Simulation summary

## hcp Re, pressurized to 8 GPa
PBEsol results
lowest optical phonon at the zone centre (negative if imaginary): 100.3 cm⁻¹
mean linear thermal expansion coefficient at 300 K: 4.921 10⁻⁶/K
thermal expansion coefficient across the c axis at 300 K: 5.314 10⁻⁶/K
thermal expansion coefficient along the c axis at 300 K: 4.135 10⁻⁶/K
mean Grüneisen parameter at 300 K: 2.269
heat capacity at constant pressure at 300 K: 24.68 J/(mol K)
experimental value: Re (P63/mmc) at ambient pressure: linear thermal expansion coefficient 6.2 10⁻⁶/K (polycrystal, 298 K, CRC Handbook value), linear thermal expansion coefficient 6.25 10⁻⁶/K (along c, 293 to 1200 K), Grüneisen parameter 2.44; Re (hcp (A3), P63/mmc) at ambient pressure: linear thermal expansion coefficient 6.7 10⁻⁶/K (in the basal plane, 293 to 773 K); Re (hcp, P63/mmc) at ambient pressure: heat capacity 25.7 J/(mol K) (293 K)

## GaBNP in P3m1, no. 156
PET-OMAD-S (machine-learned potential) results
lowest optical phonon at the zone centre (negative if imaginary): 150.7 cm⁻¹
mean linear thermal expansion coefficient at 300 K: 4.068 10⁻⁶/K
thermal expansion coefficient across the c axis at 300 K: 4.063 10⁻⁶/K
thermal expansion coefficient along the c axis at 300 K: 4.078 10⁻⁶/K
mean Grüneisen parameter at 300 K: 0.820
heat capacity at constant pressure at 300 K: 66.92 J/(mol K)

## AlB2-type VB2 in P6/mmm, no. 191, pressurized to 10 GPa
PET-OMAD-S (machine-learned potential) results
lowest optical phonon at the zone centre (negative if imaginary): 490.3 cm⁻¹
mean linear thermal expansion coefficient at 300 K: 5.074 10⁻⁶/K
thermal expansion coefficient across the c axis at 300 K: 6.058 10⁻⁶/K
thermal expansion coefficient along the c axis at 300 K: 3.107 10⁻⁶/K
mean Grüneisen parameter at 300 K: 1.333
heat capacity at constant pressure at 300 K: 44.04 J/(mol K)
experimental value: VB2 (P6/mmm) at ambient pressure: linear thermal expansion coefficient 7.6 10⁻⁶/K, linear thermal expansion coefficient 4.7 10⁻⁶/K (in the basal plane, 300 K, high-temperature X-ray powder diffraction), linear thermal expansion coefficient 7.6 10⁻⁶/K (300 to 1300 K), heat capacity 46.98 J/(mol K) (298 K)

## α-quartz BeF2
PBEsol results
lowest optical phonon at the zone centre (negative if imaginary): 87.06 cm⁻¹
thermal expansion coefficient across the c axis at 300 K: 30.46 10⁻⁶/K
mean Grüneisen parameter at 300 K: 0.670
heat capacity at constant pressure at 300 K: 51.45 J/(mol K)
entropy at 298.15 K: 54.33 J/(mol K)
experimental value: heat capacity 51.84 J/(mol K) (298.15 K, adiabatic calorimetry), standard entropy 53.4 J/(mol K) (298.15 K, evaluated compilation); BeF2 (amorphous): linear thermal expansion coefficient 7.5 10⁻⁶/K (298 K)

## Ti in P6/mmm, at 12 GPa
PBEsol results
lowest optical phonon at the zone centre (negative if imaginary): 141.2 cm⁻¹
mean linear thermal expansion coefficient at 300 K: 5.547 10⁻⁶/K
thermal expansion coefficient across the c axis at 300 K: 7.471 10⁻⁶/K
thermal expansion coefficient along the c axis at 300 K: 1.697 10⁻⁶/K
mean Grüneisen parameter at 300 K: 1.025
heat capacity at constant pressure at 300 K: 23.60 J/(mol K)
experimental value: Ti (P6/mmm) at ambient pressure: linear thermal expansion coefficient 8.36 10⁻⁶/K (polycrystal, 300 K, X-ray diffraction), linear thermal expansion coefficient 8.44 10⁻⁶/K (polycrystal, in the basal plane, 300 K, X-ray diffraction), linear thermal expansion coefficient 8.25 10⁻⁶/K (polycrystal, along c, 300 K, X-ray diffraction); Ti (P63/mmc) at ambient pressure: Grüneisen parameter 1.2, heat capacity 25 J/(mol K) (at STP)

## Al3As2Sb in I-4m2, no. 119
PBEsol results
lowest optical phonon at the zone centre (negative if imaginary): 67.17 cm⁻¹
mean linear thermal expansion coefficient at 300 K: 4.019 10⁻⁶/K
mean Grüneisen parameter at 300 K: 0.524
heat capacity at constant pressure at 300 K: 134.46 J/(mol K)
entropy at 298.15 K: 178.26 J/(mol K)

## InCl in Cmcm
PBEsol results
lowest optical phonon at the zone centre (negative if imaginary): 24.30 cm⁻¹
mean linear thermal expansion coefficient at 300 K: 43.70 10⁻⁶/K
mean Grüneisen parameter at 300 K: 1.899
heat capacity at constant pressure at 300 K: 52.78 J/(mol K)
entropy at 298.15 K: 103.64 J/(mol K)
experimental value: InCl (P213): heat capacity 51.5 J/(mol K) (298 K), standard entropy 22.7 cal/(mol K) (298 K)

## NbP2 in C2/m, no. 12
PET-OMAD-S (machine-learned potential) results
lowest optical phonon at the zone centre (negative if imaginary): 158.1 cm⁻¹
mean linear thermal expansion coefficient at 300 K: 5.184 10⁻⁶/K
mean Grüneisen parameter at 300 K: 0.970
heat capacity at constant pressure at 300 K: 65.34 J/(mol K)
entropy at 298.15 K: 66.63 J/(mol K)

## ordered Si0.5Ge0.5 in Imm2, no. 44
PBEsol results
lowest optical phonon at the zone centre (negative if imaginary): 93.92 cm⁻¹
mean linear thermal expansion coefficient at 300 K: 3.747 10⁻⁶/K
mean Grüneisen parameter at 300 K: 0.518
heat capacity at constant pressure at 300 K: 21.70 J/(mol K)
entropy at 298.15 K: 26.46 J/(mol K)

## Ta2Be in I4/mcm, no. 140
PET-OMAD-S (machine-learned potential) results
lowest optical phonon at the zone centre (negative if imaginary): 89.18 cm⁻¹
mean linear thermal expansion coefficient at 300 K: 7.700 10⁻⁶/K
mean Grüneisen parameter at 300 K: 1.629
heat capacity at constant pressure at 300 K: 64.50 J/(mol K)
entropy at 298.15 K: 86.07 J/(mol K)

## HfPtSi in F-43m, no. 216
LDA results
lowest optical phonon at the zone centre (negative if imaginary): 188.1 cm⁻¹
mean electronic relative permittivity: 15.28
mean linear thermal expansion coefficient at 300 K: 5.940 10⁻⁶/K
mean Grüneisen parameter at 300 K: 1.556
heat capacity at constant pressure at 300 K: 69.66 J/(mol K)
entropy at 298.15 K: 93.09 J/(mol K)

## LuAsO4 in I41/amd
PBEsol results
lowest optical phonon at the zone centre (negative if imaginary): 85.48 cm⁻¹
mean linear thermal expansion coefficient at 300 K: 3.823 10⁻⁶/K
mean Grüneisen parameter at 300 K: 0.669
heat capacity at constant pressure at 300 K: 111.96 J/(mol K)
entropy at 298.15 K: 120.66 J/(mol K)

## F2Pb in Fm-3m
PBEsol results
lowest optical phonon at the zone centre (negative if imaginary): 113.6 cm⁻¹
mean linear thermal expansion coefficient at 300 K: 25.84 10⁻⁶/K
mean Grüneisen parameter at 300 K: 2.613
heat capacity at constant pressure at 300 K: 75.12 J/(mol K)
entropy at 298.15 K: 110.67 J/(mol K)
experimental value: linear thermal expansion coefficient 28.5 10⁻⁶/K (300 K), Grüneisen parameter 0.8 (fluorite, low-temperature limit), heat capacity 74.28 J/(mol K) (fluorite, 300 K), standard entropy 27.35 cal/(mol K) (β, 298 K)

## CaGaGeH in P3m1, no. 156
PET-OMAD-S (machine-learned potential) results
lowest optical phonon at the zone centre (negative if imaginary): 143.4 cm⁻¹
mean linear thermal expansion coefficient at 300 K: 24.12 10⁻⁶/K
thermal expansion coefficient across the c axis at 300 K: 5.586 10⁻⁶/K
thermal expansion coefficient along the c axis at 300 K: 61.19 10⁻⁶/K
mean Grüneisen parameter at 300 K: 1.873
heat capacity at constant pressure at 300 K: 81.28 J/(mol K)

## LiHgP in F-43m
PET-OMAD-S (machine-learned potential) results
lowest optical phonon at the zone centre (negative if imaginary): 158.2 cm⁻¹
mean linear thermal expansion coefficient at 300 K: 22.28 10⁻⁶/K
mean Grüneisen parameter at 300 K: 1.949
heat capacity at constant pressure at 300 K: 71.61 J/(mol K)
entropy at 298.15 K: 104.85 J/(mol K)

## Cu2As in P4/nmm, no. 129
PBEsol results
lowest optical phonon at the zone centre (negative if imaginary): 68.20 cm⁻¹
mean linear thermal expansion coefficient at 300 K: 18.04 10⁻⁶/K
mean Grüneisen parameter at 300 K: 2.319
heat capacity at constant pressure at 300 K: 75.24 J/(mol K)
entropy at 298.15 K: 114.03 J/(mol K)

## purple gold (AuAl2)
PBEsol results
lowest optical phonon at the zone centre (negative if imaginary): 229.1 cm⁻¹
mean linear thermal expansion coefficient at 300 K: 10.24 10⁻⁶/K
mean Grüneisen parameter at 300 K: 1.665
heat capacity at constant pressure at 300 K: 70.08 J/(mol K)
entropy at 298.15 K: 90.51 J/(mol K)

## Sr2CuO3 in Immm
PBEsol results
lowest optical phonon at the zone centre (negative if imaginary): 119.8 cm⁻¹
mean linear thermal expansion coefficient at 300 K: 12.21 10⁻⁶/K
mean Grüneisen parameter at 300 K: 1.530
heat capacity at constant pressure at 300 K: 132.24 J/(mol K)
entropy at 298.15 K: 148.62 J/(mol K)

## GaAlN2 in R-3m
PBEsol results
lowest optical phonon at the zone centre (negative if imaginary): 195.6 cm⁻¹
mean linear thermal expansion coefficient at 300 K: 8.815 10⁻⁶/K
thermal expansion coefficient across the c axis at 300 K: 8.819 10⁻⁶/K
thermal expansion coefficient along the c axis at 300 K: 8.806 10⁻⁶/K
mean Grüneisen parameter at 300 K: 1.927
heat capacity at constant pressure at 300 K: 73.72 J/(mol K)

## Ca2Pd2Ag in Immm
PET-OMAD-S (machine-learned potential) results
lowest optical phonon at the zone centre (negative if imaginary): 64.21 cm⁻¹
mean linear thermal expansion coefficient at 300 K: 14.27 10⁻⁶/K
mean Grüneisen parameter at 300 K: 1.540
heat capacity at constant pressure at 300 K: 122.75 J/(mol K)
entropy at 298.15 K: 200.90 J/(mol K)

## calcite-type CdCO3
PET-OMAD-S (machine-learned potential) results
lowest optical phonon at the zone centre (negative if imaginary): 89.21 cm⁻¹
mean linear thermal expansion coefficient at 300 K: 10.27 10⁻⁶/K
mean Grüneisen parameter at 300 K: 1.210
heat capacity at constant pressure at 300 K: 82.25 J/(mol K)
entropy at 298.15 K: 97.90 J/(mol K)
experimental value: linear thermal expansion coefficient -2.13 10⁻⁶/K (along a), heat capacity 82 J/(mol K) (298 K), standard entropy 105.4 J/(mol K) (298 K)

## SrGaSnH in P3m1
PBEsol results
lowest optical phonon at the zone centre (negative if imaginary): 106.9 cm⁻¹
mean linear thermal expansion coefficient at 300 K: 15.62 10⁻⁶/K
thermal expansion coefficient across the c axis at 300 K: 12.20 10⁻⁶/K
thermal expansion coefficient along the c axis at 300 K: 22.46 10⁻⁶/K
mean Grüneisen parameter at 300 K: 1.224
heat capacity at constant pressure at 300 K: 81.28 J/(mol K)

## ε-FeSi in P213
PBEsol results
lowest optical phonon at the zone centre (negative if imaginary): 212.6 cm⁻¹
mean linear thermal expansion coefficient at 300 K: 6.909 10⁻⁶/K
mean Grüneisen parameter at 300 K: 1.565
heat capacity at constant pressure at 300 K: 41.48 J/(mol K)
entropy at 298.15 K: 36.76 J/(mol K)
experimental value: linear thermal expansion coefficient 15.7 10⁻⁶/K (polycrystal, 273 K, dilatometry), heat capacity 49.2 J/(mol K) (298 K), standard entropy 44.7 J/(mol K) (298 K)

## tetragonal CaWO4
PBEsol results
lowest optical phonon at the zone centre (negative if imaginary): 72.90 cm⁻¹
mean linear thermal expansion coefficient at 300 K: 10.70 10⁻⁶/K
mean Grüneisen parameter at 300 K: 1.065
heat capacity at constant pressure at 300 K: 114.66 J/(mol K)
entropy at 298.15 K: 129.90 J/(mol K)
experimental value: linear thermal expansion coefficient 14.1 10⁻⁶/K (scheelite, polycrystal, 298 to 1123 K, dilatometry), Grüneisen parameter 1.177 (tetragonal, 293 K, Hill average of measured adiabatic single-crystal elastic constants), heat capacity 114.1 J/(mol K) (single crystal, 298.15 K, adiabatic calorimetry), standard entropy 126.3 J/(mol K) (tetragonal, 298 K)

## RhAl3 in P-6m2, no. 187
PBEsol results
lowest optical phonon at the zone centre (negative if imaginary): 104.2 cm⁻¹
mean linear thermal expansion coefficient at 300 K: 13.88 10⁻⁶/K
thermal expansion coefficient across the c axis at 300 K: 16.72 10⁻⁶/K
thermal expansion coefficient along the c axis at 300 K: 8.182 10⁻⁶/K
mean Grüneisen parameter at 300 K: 1.834
heat capacity at constant pressure at 300 K: 93.64 J/(mol K)

## Zr2HfC3 in I4/mmm
PBEsol results
lowest optical phonon at the zone centre (negative if imaginary): 152.0 cm⁻¹
mean linear thermal expansion coefficient at 300 K: 5.348 10⁻⁶/K
mean Grüneisen parameter at 300 K: 1.556
heat capacity at constant pressure at 300 K: 114.18 J/(mol K)
entropy at 298.15 K: 107.40 J/(mol K)

## TiAl in I41/amd, no. 141
PBEsol results
lowest optical phonon at the zone centre (negative if imaginary): 201.9 cm⁻¹
mean linear thermal expansion coefficient at 300 K: 9.065 10⁻⁶/K
thermal expansion coefficient across the c axis at 300 K: 9.298 10⁻⁶/K
thermal expansion coefficient along the c axis at 300 K: 8.600 10⁻⁶/K
mean Grüneisen parameter at 300 K: 1.369
heat capacity at constant pressure at 300 K: 45.54 J/(mol K)
experimental value: TiAl (P4/mmm): linear thermal expansion coefficient 11 10⁻⁶/K (296 to 1273 K), heat capacity 49.24 J/(mol K) (298 K); TiAl (γ, P4/mmm): linear thermal expansion coefficient 11 10⁻⁶/K (polycrystal, 300 K)

## zircon-type LuVO4 in I41/amd, at 6 GPa
PBEsol results
lowest optical phonon at the zone centre (negative if imaginary): 47.89 cm⁻¹
mean linear thermal expansion coefficient at 300 K: 1.433 10⁻⁶/K
mean Grüneisen parameter at 300 K: 0.303
heat capacity at constant pressure at 300 K: 110.58 J/(mol K)
entropy at 298.15 K: 120.24 J/(mol K)
experimental value: LuVO4 (zircon, I41/amd) at ambient pressure: linear thermal expansion coefficient 6.34 10⁻⁶/K (298 to 1273 K, average over axes, high-temperature XRD)

## marcasite-type FeP2 in Pnnm
PBEsol results
lowest optical phonon at the zone centre (negative if imaginary): 208.3 cm⁻¹
mean linear thermal expansion coefficient at 300 K: 5.580 10⁻⁶/K
mean Grüneisen parameter at 300 K: 1.234
heat capacity at constant pressure at 300 K: 60.18 J/(mol K)
entropy at 298.15 K: 50.25 J/(mol K)

## C49 TiSi2 in Cmcm, no. 63
PET-OMAD-S (machine-learned potential) results
lowest optical phonon at the zone centre (negative if imaginary): 195.0 cm⁻¹
mean linear thermal expansion coefficient at 300 K: 9.521 10⁻⁶/K
mean Grüneisen parameter at 300 K: 1.466
heat capacity at constant pressure at 300 K: 64.47 J/(mol K)
entropy at 298.15 K: 60.96 J/(mol K)
experimental value: TiSi2 (Cmcm): linear thermal expansion coefficient 10.9 10⁻⁶/K (film, 295 to 648 K, in situ substrate curvature on heating); TiSi2 (Fddd): heat capacity 65.49 J/(mol K) (298 K), standard entropy 61.1 J/(mol K) (298.15 K)

## GeSi5 in I-4m2, no. 119
PBEsol results
lowest optical phonon at the zone centre (negative if imaginary): 108.3 cm⁻¹
mean linear thermal expansion coefficient at 300 K: 2.887 10⁻⁶/K
mean Grüneisen parameter at 300 K: 0.466
heat capacity at constant pressure at 300 K: 123.24 J/(mol K)
entropy at 298.15 K: 129.72 J/(mol K)

## scheelite SrWO4
PBEsol results
lowest optical phonon at the zone centre (negative if imaginary): 67.58 cm⁻¹
mean linear thermal expansion coefficient at 300 K: 11.74 10⁻⁶/K
mean Grüneisen parameter at 300 K: 1.136
heat capacity at constant pressure at 300 K: 116.58 J/(mol K)
entropy at 298.15 K: 141.78 J/(mol K)
experimental value: linear thermal expansion coefficient 5.86 10⁻⁶/K (scheelite, in the basal plane, 303 K, X-ray powder diffraction), heat capacity 125.5 J/(mol K) (298 K), standard entropy 138 J/(mol K) (tetragonal)